{"compound": "ScAl3O6", "space_group": "R3", "system": "neutral Al vacancy (site 2 of 3), 40-atom cell", "method": "DFT-PBEsol", "calculated maximum gap around the Fermi energy [eV]": 4.767, "calculated energy gap between occupied and unoccupied states [eV]": 0.000}
{"compound": "calcite calcium carbonate", "space_group": "R3̄c", "experiment": "formation enthalpy = -2.5017 eV/atom (limestone (calcite), 298.15 K)", "method": "DFT-PBEsol", "formation energy per atom [eV per atom]": -2.4}
{"compound": "WPo3O9", "space_group": "P-3", "method": "r2SCAN+rVV10", "remark": "without LO-TO splitting", "highest phonon wavenumber at q = 0 (without LO–TO splitting) [1/cm]": 857}
{"compound": "hexagonal KPd₃Pb₅", "space_group": "P6/mmm", "method": "DFT-r2SCAN", "magnetic moment per atom [Bohr magnetons per atom]": 0.0}
{"compound": "rhombohedral Cd₃SeO₆", "space_group": "R3", "method": "DFT-r2SCAN", "formation energy per atom [eV per atom]": -1.0}
{"compound": "tetragonal Sc₂Ir₅GaSi₂", "space_group": "P4/mbm", "method": "DFT-r2SCAN", "magnetic moment per atom [Bohr magnetons per atom]": 0.0}
{"compound": "rucklidgeite (PbBi2Te4)", "space_group": "R-3m", "system": "sheet, 1 layer", "method": "rev-vdW-DF2", "energy of cleavage [J m-2]": 0.3}
{"compound": "tetragonal Sr₂HfZrO₆", "space_group": "I4/m", "method": "DFT-PBE", "magnetic moment per atom [Bohr magnetons per atom]": 0.0}
{"compound": "hexagonal La₃CuSnS₇", "space_group": "P6₃", "method": "DFT-r2SCAN", "remark": "without LO-TO splitting", "highest phonon wavenumber at q = 0 (without LO–TO splitting) [1/cm]": 385}
{"compound": "hexagonal VNb₂CN₂", "space_group": "P6̄m2", "system": "constrained to the TaNb₂CN₂ lattice", "method": "DFT-PBE", "calculated band gap Eg [eV]": 0.0}
{"compound": "orthorhombic TaTiAl₆", "space_group": "Cmmm", "method": "DFT-PBE", "calculated band gap Eg [eV]": 0.0}
{"compound": "orthorhombic ScOBr (scandium oxide bromide)", "space_group": "Pmmn", "method": "DFT-r2SCAN", "ε_inf": 3.82}
{"compound": "Be", "space_group": "P63/mmc", "system": "at 3 GPa", "experiment": "Be (P63/mmc) at ambient pressure: density = 1847.7 kg/m³, or 1.8477 g/cm³ (293 K); Be (c.p.h., P63/mmc) at ambient pressure: a = 2.286, c = 3.584 Å (powder, 297 K, X-ray diffraction)", "method": "DFT-PBEsol", "unit cell dimension a [Å]": 2.237, "lattice constant c [Å]": 3.542, "ρ [g/cm^3]": 1.950, "mean nearest-neighbour distance [Å]": 2.192, "shortest bond length from Be to its first coordination sphere [Å]": 2.192, "d_max from Be to its first coordination shell [Å]": 2.237}
{"compound": "monoclinic Li₄Ba₃Ti₂N₆", "space_group": "C2/m", "method": "r2SCANh", "mean atomic volume [Å^3/atom]": 15}
{"compound": "monoclinic LiNbN₂", "space_group": "C2/c", "method": "DFT-HSE06", "calculated band gap Eg [eV]": 1.2}
{"compound": "cubic Li₃SbSe₄", "space_group": "P4̄3m", "method": "DFT-HSE06", "calculated band gap Eg [eV]": 2.9}
{"compound": "cubic PbBr₂ (lead dibromide)", "space_group": "Fm3̄m", "experiment": "PbBr2 (Pnma): optical gap = 3.97 eV (8 K, polarized reflectance)", "method": "GW (G0W0 from PBEsol)", "calculated band gap Eg [eV]": 3.6}
{"compound": "NaCuS", "space_group": "P4/nmm", "method": "r2SCAN+rVV10", "magnetic moment per atom [Bohr magnetons per atom]": 0.0}
{"compound": "tetragonal MnTe (manganese monotelluride)", "space_group": "P4/nmm", "method": "DFT-r2SCAN", "magnetic moment per atom [Bohr magnetons per atom]": 0.0}
{"compound": "epsilon-tantalum(III) nitride", "space_group": "P6̄2m", "experiment": "Young's modulus = 575.65 GPa (ε, 293 K)", "method": "DFT-r2SCAN", "shear modulus [GPa]": 199, "modulus of elasticity [GPa]": 497}
{"compound": "orthorhombic Hf₄TiC₅", "space_group": "Immm", "method": "DFT-PBEsol", "formation energy per atom [eV per atom]": -1.0}
{"compound": "tetragonal BeInAlTe₄", "space_group": "I4̄", "method": "DFT-r2SCAN", "ρ [g/cm^3]": 5.09, "signed distance to the hull of all other phases (positive above) [meV atom⁻¹]": 9, "E_coh [eV per atom]": 3.18}
{"compound": "cubic MgLiBi", "space_group": "F4̄3m", "method": "DFT (LDA)", "formation energy per atom [eV per atom]": -0.3}
{"compound": "cubic Ta₃Ni", "space_group": "Pm3̄m", "method": "DFT-PBEsol", "ρ [g/cm^3]": 15.60, "mean nearest-neighbour distance [Å]": 2.829, "unit cell dimension a [Å]": 4.001, "⟨d⟩ from the Ta site to its 12 NNs [Å]": 2.829}
{"compound": "cubic ScTaRe₂", "space_group": "Fm3̄m", "method": "DFT-r2SCAN", "ρ [g/cm^3]": 15.12, "signed distance to the hull of all other phases (positive above) [meV atom⁻¹]": 186, "E_coh [eV per atom]": 6.98, "DOS at the Fermi level [per eV per atom]": 0.80}
{"compound": "Mg2Si", "space_group": "Fm-3m", "system": "+2% uniaxial strain along [111]", "experiment": "unstrained Mg2Si (Fm-3m): shear modulus = 47.6 GPa (single crystal, isotropic average of measured single-crystal elastic constants), Poisson's ratio = 0.18; unstrained Mg2Si (antifluorite, Fm-3m): Young's modulus = 120 GPa", "method": "DFT-PBEsol", "isotropic shear modulus μ (Hill approximation) [GPa]": 45.32, "Hill-averaged Young's modulus [GPa]": 105.9, "E(ε) − E(0) [meV atom⁻¹]": 2.751, "uniaxial stress σ (positive in tension) [GPa]": 2.057, "polycrystalline Poisson's ratio ν (Hill average)": 0.168, "longitudinal wave speed cL in a polycrystal [km/s]": 7.561}
{"compound": "tetragonal La₄PtSi₂", "space_group": "I4̄2d", "method": "DFT-r2SCAN", "ρ [g/cm^3]": 6.73, "signed distance to the hull of all other phases (positive above) [meV atom⁻¹]": 47, "E_coh [eV per atom]": 5.23, "DOS at the Fermi level [per eV per atom]": 0.80}
{"compound": "orthorhombic Ba₂UTiO₆", "space_group": "Immm", "method": "r2SCAN+U", "mean atomic volume [Å^3/atom]": 15}
{"compound": "trigonal RbK₃Ni₂C₄", "space_group": "P3̄m1", "method": "r2SCAN+rVV10", "magnetic moment per atom [Bohr magnetons per atom]": 0.0}
{"compound": "trigonal Sr₂GaHf₂N₅", "space_group": "P3m1", "method": "DFT-HSE06", "calculated band gap Eg [eV]": 1.5}
{"compound": "orthorhombic nickel monosilicide(100) slab", "space_group": "Pnma", "system": "5.1-Å-thick slab", "method": "DFT-PBEsol", "mean nearest-neighbour distance [Å]": 2.256, "slab thickness between the outermost nuclei [Å]": 4.096, "smallest interatomic separation [Å]": 2.242}
{"compound": "monoclinic PbSnBr₄", "space_group": "P2₁", "method": "rev-vdW-DF2", "calculated Eg^dir [eV]": 2.45}